WNi2Pt2 (C2/m, no. 12) by PBEsol+DMFT -> electronic specific heat coefficient 9.635 mJ/(mol K²)
CuIn2PS2 (I-4m2, no. 119) by r²SCAN+rVV10, quasi-harmonic to first order, at constant pressure, with the electrons' part, if any -> Cp(300 K) from r2SCAN 137.4 J/(mol K)
YbAgSn (P-6m2, no. 187) by r2SCAN -> E_above_hull 0.0 meV/atom, crystal binding energy relative to isolated atoms 3.30 eV atom⁻¹, D(EF) 0.82 per eV per atom, unenhanced Sommerfeld coefficient γ 5.79 mJ/(mol K²), mass per unit volume 9.30 g/cm^3, energy of formation including the spin-orbit interaction -0.584 eV atom⁻¹
Y2Ge3N4 (Pma2) by PET-MAD, harmonic, at constant volume, on a structure that the potential relaxed and DFT didn't -> MLIP harmonic CV(298 K) 176.4 J/(mol K)
ScZrIn2 (P4/mmm) by r2SCAN -> E_above_hull 2 meV/atom, crystal binding energy relative to isolated atoms 4.12 eV atom⁻¹, D(EF) 0.57 per eV per atom, unenhanced Sommerfeld coefficient γ 5.36 mJ/(mol K²), mass per unit volume 6.88 g/cm^3
Ru2Ir (Pnma) by r2SCAN -> E_above_hull 0.0 meV/atom, crystal binding energy relative to isolated atoms 6.63 eV atom⁻¹, D(EF) 0.75 per eV per atom, unenhanced Sommerfeld coefficient γ 5.31 mJ/(mol K²), mass per unit volume 15.91 g/cm^3, energy of formation including the spin-orbit interaction -0.062 eV atom⁻¹
TiNbIrPt (Pmmm, no. 47) by r2SCAN -> E_above_hull 84 meV/atom, crystal binding energy relative to isolated atoms 6.74 eV atom⁻¹, D(EF) 0.90 per eV per atom, unenhanced Sommerfeld coefficient γ 8.52 mJ/(mol K²), mass per unit volume 14.11 g/cm^3, energy of formation including the spin-orbit interaction -0.753 eV atom⁻¹
LaYPt4Ni6 (Immm, no. 71) by PBEsol+DMFT -> electronic specific heat coefficient 73.30 mJ/(mol K²)
SRO (SrRuO3) (I4/mcm, no. 140), (110) plane strained biaxially by +0.5% by PBEsol+DMFT -> electronic specific heat coefficient 38.885 mJ/(mol K²) [measured: SrRuO3 (Pnma): Sommerfeld coefficient 30 mJ/(mol K²) (from 1 to 7 K, by relaxation calorimetry, on a polycrystal)]
AgGeTe4 (P2_1/m, no. 11) by r²SCAN+rVV10 -> E_above_hull 85 meV/atom, crystal binding energy relative to isolated atoms 2.83 eV atom⁻¹, D(EF) 0.45 per eV per atom, unenhanced Sommerfeld coefficient γ 6.30 mJ/(mol K²), mass per unit volume 6.41 g/cm^3, energy of formation including the spin-orbit interaction 0.042 eV atom⁻¹
Ti8Pd3Ag (P4/mmm, no. 123) by r2SCAN -> E_above_hull 7 meV/atom, crystal binding energy relative to isolated atoms 4.73 eV atom⁻¹, D(EF) 0.61 per eV per atom, unenhanced Sommerfeld coefficient γ 17.2 mJ/(mol K²), mass per unit volume 6.89 g/cm^3
AgAu4Zn2 (I4/mmm) by r2SCAN -> E_above_hull 61 meV/atom, crystal binding energy relative to isolated atoms 2.89 eV atom⁻¹, D(EF) 0.30 per eV per atom, unenhanced Sommerfeld coefficient γ 4.90 mJ/(mol K²), mass per unit volume 13.68 g/cm^3, energy of formation including the spin-orbit interaction -0.114 eV atom⁻¹